* tetragonal platinum(II) sulfide (PtS) (#84), applied [100]–[001] shear of +1.5%: HSE calculated band gap 1.26 eV; vs observed: unstrained PtS (P42/mmc): optical gap = 0.8 eV (298 K)
* triclinic Nb2Mg2O7 (#2): HSE calculated band gap 5.00 eV
* rhombohedral Zn3Pd2Ni2 (#166): r²SCAN calculated band gap 0.00 eV
* monoclinic WTlKSe4 (#11): r²SCAN+rVV10 calculated band gap 1.53 eV
* CdP4 (P21/c): r²SCAN+rVV10 calculated band gap 0.51 eV; vs observed: band gap = 0.91 eV
* Ti4AlO2S (P-6m2): HSE12s calculated band gap 0.00 eV
* Tl3Nd2HoS6 (C2/m): HSE (remark: 4f levels left out) calculated band gap 2.17 eV
* Ce2TiAlO6 (R-3): PBEsol+SOC calculated band gap 0.00 eV
* orthorhombic aluminum arsenate (AlAsO4) (#65): r²SCAN+rVV10 calculated band gap 2.35 eV
* trigonal GePt2S4Se2 (#156): HSE calculated band gap 0.56 eV
* triclinic TcCsH2Br8 (#2): HSE calculated band gap 0.98 eV
* orthorhombic Ga3PSe3 (#31): r²SCAN calculated band gap 1.16 eV
* cubic BaFr6F8 (#225): HSE calculated band gap 6.29 eV
* tetragonal calcium fluoride (CaF2) (#136): r²SCAN calculated band gap 7.60 eV; vs observed: CaF2 (Fm-3m): band gap = 11.92 eV
* tetragonal Ba2As (#139), (100) in-plane biaxial strain of +3%: HSE03 calculated band gap 0.00 eV
* Ca(ClO4)2·4H2O (P-1): HSE calculated band gap 7.69 eV
* rhombohedral Y8SeS3 (#166): HSE calculated band gap 0.00 eV
* Cu2AlSi (Fm-3m): HSE calculated band gap 0.00 eV
* monoclinic Cu3Ni2Ru (#6), (010) in-plane biaxial strain of -1%: HSE calculated band gap 0.00 eV
* orthorhombic Au4RbKCs2Se4 (#44), +2% uniaxial strain parallel to [100]: HISS calculated band gap 2.88 eV
* orthorhombic NaCeC2O6 (#26): HSE calculated band gap 4.68 eV
* tetragonal Zn2NiTi (#139): r²SCAN calculated band gap 0.00 eV
* monoclinic C2H8AsNO3 (#4): HSE calculated band gap 5.34 eV
* monoclinic PoSe2 (#12): HSE06+D3 calculated band gap 0.88 eV